DFT results

## Cd$_2$ZnS$_3$ (space group Imm2)
DFT-r2SCAN results
net magnetic moment μ: 0.00 μB/atom

## tetragonal CdSnAs$_2$ (100)/tetragonal AgAlSe$_2$ (101) heterojunction
r2SCAN+rVV10 with HSE06 band edges results
barrier height for holes going from CdSnAs$_2$ to AgAlSe$_2$: 0.600 eV
barrier height for electrons going from AgAlSe$_2$ to CdSnAs$_2$: -1.52 eV

## C$_{10}$H$_{24}$Ga$_2$I$_6$P$_2$ (space group P$\bar{1}$)
r2SCAN+rVV10 results
volume per atom: 14.6 Å³/atom
expt.: volume 14.84 Å³/atom (120 K, diffraction)

## Ag$_2$Ti$_4$O$_9$ (space group C2/m), point defect Co$_{Ti}$, site 4i at 0.3 0 0.61
r2SCAN with HSE06 band edges results
unpaired electron count at charge +1: 0.00
unpaired electron count at charge 0: 1
unpaired electron count at charge -1: 0.00
unpaired electron count at charge -2: 3